Computed values

r2SCAN gives zabuyelite (dilithium carbonate) (absolute temperature 300 K) a median speed (heat carriers) of 4.0 km/s. PBEsol predicts that Sn6SiC [P3m1] ((0001) biaxial strain, ε = +1.5%) has a density of states within about 0.2 eV of the Fermi level of 0.308 states/eV per atom, an energy relative to the unstrained cell of 3.656 meV/atom and a mean in-plane stress, positive in tension of 1.369 GPa. r2SCAN + SOC predicts that MnP2O7 [P-1] has a magnetic anisotropy constant of 0.028 MJ/m³, a magnetic anisotropy energy of 0.021 meV per magnetic atom and a spin magnetisation of 0.29 T. r2SCAN predicts that Y3Co6Ga2 [Im-3m] has a states at the Fermi level of 0.97 per eV per atom. r2SCAN+rVV10 gives a Li(110) [Im-3m]/SrRuO3(010) [Pnma] stack, lattice match 3 a work of separation of 3.56 J/m², a shortest distance across of 1.79 Å and a contact potential of -1.48 eV. r2SCAN gives cobalt metal [P6/mmm] a mean Bader basin volume (Co) of 10.8 Å³. HSE06 gives SnZrCa2O6 [Pmm2] (same cell size and shape as Pb2ZrSnO6) a theoretical band gap of 4.6 eV. r2SCAN predicts that CuCr2O4 [I41/amd] has an energy above hull of 8 meV/atom, a cohesive energy of 5.13 eV/atom and a density of 5.47 g/cm³. In the lab, it shows a density of 5.4 g/cm³ (tetragonal spinel). HSE06 gives the point defect H(i) in alpha-TiY2O5 a transition level above valence band (+1/-1) of 3.76 eV and a transition level below conduction band (+1/-1) of 1.43 eV. r2SCAN predicts that AlCoMgLa2 [P4/mmm] has a field gradient Vzz (Al) of -6.56 ×10²¹ V/m², a field gradient's asymmetry (Al) of 0.00, a quadrupole coupling size (Al) of 23.3 MHz and a highest NQR line (Al) of 6.98 MHz. optB88-vdW predicts that Al5IrNb2 [C2/m] (remark: doubtful: it includes the strain energy of another functional's geometry) has a formation energy of -0.3 eV/atom. r2SCAN gives amorphous Al51Hf49 oxynitride with 24% N (remark: a learned potential made the glass) a static dielectric constant of 15.222. r2SCAN gives AlRu6Sc5 [Immm] a unscreened plasma energy of free electrons of 4.63 eV, a least unscreened plasma energy over polarisations of 3.63 eV, a lowest plasmon of 11.71 eV, a plasmonic quality −ε1/ε2 at 633 nm of 0.16, a sunlight absorbed by an opaque piece of 38 % and a daylight through a 10 nm film of 45 %. r2SCAN+rVV10 predicts that Cu3AsP [P-3m1] has a formation energy of 0.0 eV/atom. PBEsol predicts that Cr2VTiN4 [Pmmm] (under an applied pressure of 4 GPa) (remark: doubtful) has a net magnetic moment of 0.5 μB/atom. r2SCAN gives barium divanadate [C2/m] a r2SCAN gap without the coupling of 3.71 eV. When Ba2V2O7 (P-1) is measured, the band gap is 3.09 eV (powder, UV-visible absorption edge).